Formula; Space group; Case; Theory; Remark; Result; measured
As3PZr8; I4mm, tetragonal; -; LDA; doubtful: it includes the strain energy of another functional's geometry; formation energy per atom -0.99 eV atom⁻¹; -
AlBCu2S4; I-4, tetragonal; (001) plane strained biaxially by +1.6%; HISS; -; "theoretical smallest valence-to-conduction band gap at the same k-point 3.409 eV; total energy per atom referenced to zero strain 3.106 meV per atom; average in-plane stress (tensile positive) 1.870 GPa"; -
AlCa2O6Ru; C2/m, monoclinic; -; r2SCAN; -; "band gap pressure coefficient -3.8 meV/GPa; theoretical volumetric deformation potential of the energy gap 0.73 eV; theoretical dE_g^dir/d ln V 0.53 eV; slope of ln(magnetic moment) vs. ln(volume) 0.17; B 191 GPa"; -
MnBrF; P21/m; -; r2SCAN+U+rVV10; -; "energy above the ground-state hull 55 meV per atom; crystallographic density Dx 4.13 g/cc"; -
BiMgRh2; Fm-3m, cubic; -; r2SCAN; -; "size of the spin moment per rhodium atom with spin-orbit interaction included 0.42 μB; total spin magnetic moment with spin-orbit coupling 0.85 μB per formula unit"; -
Cr2O12S3; R-3, rhombohedral; -; PBE0; -; volume per atom 12.6 A^3/atom; volume = 12.30 Å³/atom (diffraction)
Ag3O; P-31m, trigonal; -; r2SCAN; -; "Pugh's ratio B/G 3.60; speed of sound (longitudinal) 4.09 km s⁻¹; shear-wave speed cs 1.84 km s⁻¹; mean sound speed 2.08 km s⁻¹; θD 250 K; glass limit of κ_lat 0.70 W/m-K"; -
SSeY2; R-3m, rhombohedral; -; r2SCAN; -; "yttrium 4d occupation number per atom 2.2; selenium 4p occupation number per atom 4.7; mean energy of the filled selenium 4p states measured from the Fermi level -4.91 eV; sulfur 3p occupation number per atom 4.6; mean energy of the filled sulfur 3p states measured from the Fermi level -5.79 eV"; -